Computed values

compound  space group  method  remark  result  experiment
SnPO4F  Pnma, No. 62  r2SCAN  -  computed slope of the minimum direct gap vs. ln(V/V_0) -3.99 eV; hydrostatic bulk modulus 49.8 GPa  -
RuTaAs  F-43m, No. 216  r2SCAN  -  computed slope of the minimum direct gap vs. ln(V/V_0) -8.25 eV; hydrostatic bulk modulus 207 GPa  -
PtDyF7  P2_1/c, No. 14  r2SCAN  4f levels left out  computed slope of the minimum direct gap vs. ln(V/V_0) -2.04 eV; hydrostatic bulk modulus 56.7 GPa  -
gadolinium titanate (Gd2Ti2O7)  C2/m, No. 12  r2SCAN  -  computed slope of the minimum direct gap vs. ln(V/V_0) -0.77 eV; logarithmic derivative of the magnetic moment with respect to volume 0.02; hydrostatic bulk modulus 115 GPa  Gd2Ti2O7 (Fd-3m): bulk modulus = 176 GPa (high-pressure X-ray diffraction)
C7H2Ag2O6  C2/c  r²SCAN+rVV10  -  computed slope of the minimum direct gap vs. ln(V/V_0) 2.47 eV; hydrostatic bulk modulus 31.7 GPa  -